Calculated properties

MnAlB3O7 (space group Cmme) by r2SCAN+U → mean atomic volume 8.2 Å³/atom
Y3Ru2In (space group P4/mmm) by PBEsol → mean atomic volume 21.2 Å³/atom
Na4Er3YSe8 (space group R-3m) by r2SCAN+rVV10 → mean atomic volume 24.7 Å³/atom
Sc3MnC4 (space group Immm) by r2SCAN → mean atomic volume 11.4 Å³/atom
Fe3Ni (space group Fm-3m) by r2SCAN → mean atomic volume 11.6 Å³/atom
Co3CuNi4 (space group Cm), (001)-plane biaxial strain: +1.5% by PBEsol → mean atomic volume 10.7 Å³/atom
K2Ag2SnSe4 (space group P2/c) by r2SCAN+rVV10 → mean atomic volume 27.5 Å³/atom [experiment: volume = 27.74 Å³/atom (diffraction)]
Mg4VPt5 (space group P4/mmm) by r2SCAN → mean atomic volume 15.3 Å³/atom